Experimental results

## Er4CdPt (F-43m, 96 atoms per cell, Guinier powder X-ray diffraction)
Lab-measured results
conventional cell volume: 2440 Å³

## GdInCu2 (Fm-3m, 16 atoms per cell, diffraction)
Lab-measured results
conventional cell volume: 293 Å³

## CsCl (CsCl type, Pm-3m, 2 atoms per cell)
Lab-measured results
conventional cell volume: 70 Å³

## HgBa2CuO4 (P4/mmm, Z = 1, polycrystal, X-ray powder diffraction)
Lab-measured results
conventional cell volume: 142 Å³

## PbI2 (R-3m, hexagonal axes, 18 atoms per cell, diffraction)
Lab-measured results
conventional cell volume: 753 Å³

## ScGa2 (Imma, Z = 4, diffraction)
Lab-measured results
conventional cell volume: 217 Å³

## Nd2TeO2 (I4/mmm, 10 atoms per cell, powder X-ray diffraction)
Lab-measured results
conventional cell volume: 208 Å³

## MnCO3 (rhodochrosite, R-3c, hexagonal axes, 30 atoms per cell, synthetic)
Lab-measured results
conventional cell volume: 310 Å³

## LiScS2 (α-NaFeO2 type, R-3m, hexagonal axes, 12 atoms per cell)
Lab-measured results
conventional cell volume: 216 Å³

## Na2ThF6 (β2-Na2ThF6 type, P321, 9 atoms per cell)
Lab-measured results
conventional cell volume: 119 Å³

## NaPt3O4 (Pm-3n, Z = 2, diffraction)
Lab-measured results
conventional cell volume: 184 Å³

## Li3Ag2Ge3 (P42/nnm, Z = 2, diffraction)
Lab-measured results
conventional cell volume: 236 Å³

## C12H9BrO (Cc, Z = 4, 150 K, diffraction)
Lab-measured results
conventional cell volume: 1020 Å³